Simulation summary

PdSnSe2 (Pmn21) | DFT-HSE06 | calculated band gap: 0.00 eV
ZrTe (I41md) | MS2 | calculated band gap: 0.00 eV
CoMnGaO4 (P4122) | DFT-HSE06 | calculated band gap: 1.91 eV
FeSbO4 (I41md), spins ferromagnetic | DFT-HSE06 | calculated band gap: 1.98 eV
In3SnTe3I2 (P3m1) | r2SCAN+rVV10 | calculated band gap: 0.88 eV
Pd2Ge (I4/mmm) | DFT-r2SCAN | calculated band gap: 0.00 eV
AgCN (R3m) | revM06 | calculated band gap: 6.45 eV
Tl3BiCl6 (P42/m) | DFT-HSE06 | calculated band gap: 3.52 eV
vaesite (NiS2) | rVV10 | calculated band gap: 0.00 eV [lab value: band gap 0.27 eV (vaesite, 300 K, approximate value)]
(H3O)I·2H2O (Cc) | DFT-HSE06 | calculated band gap: 4.78 eV
Fe2PtB2 (P4/mbm) | DFT-PBEsol | calculated band gap: 0.00 eV
CsYZnCl6 (P312) | DFT-HSE06 | calculated band gap: 5.85 eV
VNi5 (P4/mmm) | DFT-HSE06 | calculated band gap: 0.00 eV
C14H14N4O3 (P-1) | DFT-HSE06 | calculated band gap: 2.20 eV
Nb2Se9 (P-1) | GW (G0W0 from r2SCAN) | calculated band gap: 1.48 eV
MgPd14Al (P4/mmm) | DFT-r2SCAN | calculated band gap: 0.00 eV
rhombohedral MoS2, at 1 GPa | DD-RSH-CAM | calculated band gap: 1.34 eV
Li4UO5 (I4/m), +2.25% biaxial strain in the (001) plane | rev-vdW-DF2 | calculated band gap: 2.07 eV
AuAgSn (F-43m) | DFT-r2SCAN | calculated band gap: 0.00 eV
ScBiS3 (P21/m), (100) surface plane, 18.3 Å film | HISS+SOC | calculated band gap: 1.23 eV
SrZnSb2 (P4/nmm) | r2SCAN+rVV10 | calculated band gap: 0.00 eV
NiPdPtCu (P4mm) | DFT-r2SCAN | calculated band gap: 0.00 eV
CuAlSnSe4 (Imma) | DFT-HSE06 | calculated band gap: 0.70 eV [lab value: CuAlSnSe4 (tetragonal): band gap 1.9 eV]
Ta3Cr3C2N4 (P3m1) | HSE12s | calculated band gap: 0.00 eV
AgInTe2 (P-4m2) | DFT-HSE06 | calculated band gap: 0.69 eV [lab value: AgInTe2 (I-42d): band gap 0.96 eV]
Pt2B (P63/mmc), +1.5% biaxial strain in the (0001) plane | DFT-HSE06 | calculated band gap: 0.00 eV
CdAlNpO6 (P-31c) | DFT-r2SCAN | calculated band gap: 0.99 eV
Ca2MnCrO6 (P-1) | DFT-HSE06 | calculated band gap: 1.98 eV
michenerite (BiPdTe) | r2SCAN+rVV10 | calculated band gap: 0.00 eV [lab value: band gap 0 eV (cobaltite type, a metal, no gap)]
1T-SnSe2 (P-3m1) | HSE06+D3(BJ) | calculated band gap: 1.34 eV [lab value: optical gap 1.21 eV (300 K, piezoreflectance)]
ordered TiNiSi0.5Ge0.5 (P21/m), at 8 GPa | DFT-r2SCAN | calculated band gap: 0.00 eV
ScCoBC (Pmm2), 3 + 3 superlattice | DFT-HSE06 | calculated band gap: 0.00 eV